[r²SCAN+rVV10] K4NaCe3S8 (R-3m): maximum spin moment within an atomic sphere = 0.39 Bohr magnetons
[r2SCAN meta-GGA] Sr2RhF8 (C2/m): maximum spin moment within an atomic sphere = 0.56 Bohr magnetons
[r2SCAN meta-GGA] MgCrB4 (Pbam): maximum spin moment within an atomic sphere = 1.86 Bohr magnetons, E(best non-AM order) − E(best AM order) = -175 meV per magnetic atom
[r²SCAN+rVV10] Rb2PaI4Br2 (C2/m): maximum spin moment within an atomic sphere = 0.98 Bohr magnetons
[r²SCAN+U] AlCrWO6 (P-31c): maximum spin moment within an atomic sphere = 2.48 Bohr magnetons, E(best non-AM order) − E(best AM order) = -0.2 meV per magnetic atom
[r2SCAN meta-GGA] CaZn2(O2)(PO4)2 (C2/c): maximum spin moment within an atomic sphere = 0.56 Bohr magnetons, mean spin-splitting energy over the uppermost 1 eV of the occupied bands = 0.005 eV, average spin splitting in the lowest 1 eV of unoccupied states = 0.00 eV, E(best non-AM order) − E(best AM order) = 0.0 meV per magnetic atom
[r2SCAN meta-GGA] Y2Co2Zn3 (C2/m): maximum spin moment within an atomic sphere = 1.40 Bohr magnetons
[r²SCAN+U] FeOF (Pmn21): maximum spin moment within an atomic sphere = 3.86 Bohr magnetons, mean spin-splitting energy over the uppermost 1 eV of the occupied bands = 0.067 eV, average spin splitting in the lowest 1 eV of unoccupied states = 0.012 eV, E(best non-AM order) − E(best AM order) = 17 meV per magnetic atom [expt.: FeOF (P42/mnm): ordered moment = 4.8 μB (for Fe, 4.2 K)]
[r2SCAN meta-GGA] MgNb3O8 (Cm): maximum spin moment within an atomic sphere = 0.17 Bohr magnetons
[r²SCAN+U] ZnCoPu2O8 (Cmmm): maximum spin moment within an atomic sphere = 2.51 Bohr magnetons
[r²SCAN+U+rVV10] (VO)2F4·3H2O (C2/c): maximum spin moment within an atomic sphere = 0.73 Bohr magnetons, mean spin-splitting energy over the uppermost 1 eV of the occupied bands = 0.003 eV, average spin splitting in the lowest 1 eV of unoccupied states = 0.014 eV, E(best non-AM order) − E(best AM order) = 0.0 meV per magnetic atom
[r2SCAN meta-GGA] Ti8IrSn2 (Immm): maximum spin moment within an atomic sphere = 0.84 Bohr magnetons
[r²SCAN+U] Fe5(PO4)4 (P-1): maximum spin moment within an atomic sphere = 4.01 Bohr magnetons
[r²SCAN+rVV10] NpZrS4 (C2/m): maximum spin moment within an atomic sphere = 2.90 Bohr magnetons
[r2SCAN meta-GGA] U2Pd2In (P4/mbm): maximum spin moment within an atomic sphere = 2.38 Bohr magnetons, mean spin-splitting energy over the uppermost 1 eV of the occupied bands = 0.036 eV, average spin splitting in the lowest 1 eV of unoccupied states = 0.063 eV, maximum current spin polarization = 10 % [expt.: ordered moment = 1.6 μB (for U, 10 K, neutron diffraction)]
[r2SCAN meta-GGA] MgFe2Al10 (Cmcm): maximum spin moment within an atomic sphere = 1.16 Bohr magnetons, E(best non-AM order) − E(best AM order) = -8.9 meV per magnetic atom